DFT results

Calculations on hexagonal Na3Ca3AlP4 (No. 186) with r²SCAN yield an average electron effective mass of 0.49 m_0.
With r²SCAN, we obtain for cubic wolfram (No. 229) a K0 of 322 GPa. Experimentally, it has a bulk modulus of 323.2 GPa (298 K, isothermal).
With r2SCAN+rVV10, we obtain for amorphous ZrAlSiHfOxNy (Zr:Al:Si:Hf = 52:24:19:5, O:N = 64:36) (remark: a learned potential made the glass) a mass density of 4.897 g/cm^3, a modulus of elasticity of 161.182 GPa, a mean cation coordination number of 5.329, an average bond distance of 2.033 Å and a ΔE_form of -2.673 eV per atom.
With r2SCAN+rVV10, we obtain for monoclinic Tl2MgF8 (No. 12) a ρ of 6.90 g/cm^3, an energy relative to the most stable decomposition products of 27 meV/atom and a cohesive energy of 3.77 eV per atom.
Calculations on tetragonal Cs2SnBrI3 (No. 107) with OFR2 (remark: doubtful: it includes the strain energy of another functional's geometry) yield an E_f of -1.4 eV per atom.
With r²SCAN, we obtain for monoclinic europium(II) thiocyanate (No. 15) a bulk-to-shear modulus ratio of 1.67, a longitudinal speed of sound of 3.89 km s⁻¹, a transverse elastic wave velocity vt of 2.25 km s⁻¹, a vm of 2.50 km s⁻¹, a Debye temperature (ΘD) of 281 K and a minimum lattice thermal conductivity κ_min of 0.67 W m⁻¹ K⁻¹.
Calculations on hexagonal AgLuZn (No. 189) with GGA-PBEsol yield a lowest Γ-point phonon frequency excluding acoustic modes (imaginary reported as negative) of 63.07 1/cm.
Calculations on rhombohedral BeGeO3 (No. 167) with r²SCAN yield a high-frequency dielectric constant ε∞ (r2SCAN) of 3.75.
With r²SCAN, we obtain for the 193Ir Mössbauer spectrum of rhombohedral Sr2BiIrO6 (No. 148) an Ir Mössbauer isomer shift with respect to iridium metal of -0.22 mm/s.
Calculations on orthorhombic Nb12Ga3Ge (No. 47) with r²SCAN yield a ⟨V_Bader⟩(Nb) of 16.9 Å^3, a ⟨V_Bader⟩(Ga) of 17.6 Å^3 and a ⟨V_Bader⟩(Ge) of 19.1 Å^3.
With r2SCAN+rVV10 and r2SCAN, we obtain for defect chalcopyrite zinc indium telluride a maximum thickness-shear electromechanical coupling coefficient k² of 0.8 %, a highest transverse thin-film piezoelectric coefficient e31,f of 0.15 C/m2 and a largest energy harvesting figure of merit e31,f²/ε of 0.2 GPa.
With r2SCAN+U, we obtain for BaCoP2O7 (P-1) (remark: without LO-TO splitting) a maximum zone-center phonon frequency (no LO-TO splitting) of 1217 1/cm.
With r²SCAN, we obtain for orthorhombic Zr5Ga2Se2 (No. 64) an interband part of Im ε(ω) at a photon energy of 0.5 eV of 74, an interband part of Im ε(ω) at a photon energy of 0.75 eV of 46, an interband part of Im ε(ω) at a photon energy of 1 eV of 34, an interband part of Im ε(ω) at a photon energy of 1.25 eV of 26, an interband part of Im ε(ω) at a photon energy of 1.5 eV of 21 and an interband part of Im ε(ω) at a photon energy of 2 eV of 16.
With r2SCAN+rVV10, we obtain for Hf4FeSi (P4/mcc) an E_f of -0.3 eV per atom.
Calculations on β-mercury(II) sulfide with HSE06+D3 yield a calculated Eg (direct) of 0.43 eV, a calculated band gap in the presence of spin-orbit coupling of 0.38 eV, a ρ of 7.75 g/cm^3 and an energy relative to the most stable decomposition products of 9 meV/atom. Experimentally, HgS (F-43m) has a density of 7.7 g/cm³ (zincblende, 300 K). Experimentally, HgS (F-43m) has an optical gap of 0.54 eV (film, absorption edge from transmission and reflection).
Calculations on a Mg_In center in chalcopyrite InGaAs2 (in the growth regime where the defect forms most readily) with r2SCAN+rVV10 with HSE06 band edges yield a formation energy at the VBM for charge state 0 of 0.80 eV and a formation energy at the VBM for charge state -1 of 0.83 eV.
With r²SCAN, we obtain for MnPt2Zn (I4/mmm) a net spin moment of 0.0 μB per atom.
With r²SCAN, we obtain for monoclinic Sr3La2PuN6 (No. 12) an energy above the convex hull of 0.0 meV/atom, a cohesive energy of 4.97 eV per atom, a ρ of 6.81 g/cm^3 and a formation energy per atom including spin-orbit coupling of -1.241 eV per atom.
Calculations on antifluorite dilithium telluride with r²SCAN yield a strongest infrared line wavenumber of 251 1/cm, a highest infrared intensity among the vibrational modes of 915 km/mol, an IR intensity summed over all modes of 915 km/mol and an ωLO,max of 334 1/cm.
With HSE06, we obtain for CaMnInCl5 (C2/c) a calculated Eg (direct) of 4.49 eV.
Calculations on TiRh3 (Pm-3m) with r²SCAN yield a root-mean-square displacement of Ti along one axis at 298 K of 0.071 Å and a root-mean-square displacement of Rh along one axis at 298 K of 0.059 Å.
With r2SCAN shifted to the HSE06 gap, we obtain for tetragonal K2In3 (No. 139) a calculated offset of the absorption onset above the band gap of 0.33 eV, an absorption threshold for vertical transitions at α = 10 μm⁻¹ of 1.05 eV, an α_dir(589 nm) of 83 per μm and an ideal solar cell efficiency for a 0.5 μm thick absorber with direct absorption only of 10.9 %.
Calculations on a Te_In^0 center (6-fold site) in monoclinic In2Sb2SeTe5 (No. 8) (30-atom simulation cell, with respect to the elemental phases) with SOGGA (remark: doubtful: it includes the strain energy of another functional's geometry) yield a formation enthalpy of 0.8 eV.
Calculations on CoCuAl3 (P3m1) (pair: Co Cu) with a learned potential yield a lowest energy to swap two atoms with a machine-learned force field (MLFF-optimized cells, not reoptimized by DFT) of 0.14 eV and a machine-learned potential energy difference, lowest competing ordering minus the given structure, in cells relaxed by that potential and not by DFT (smallest cells, or any size if clearly below that structure) of 4 meV/atom.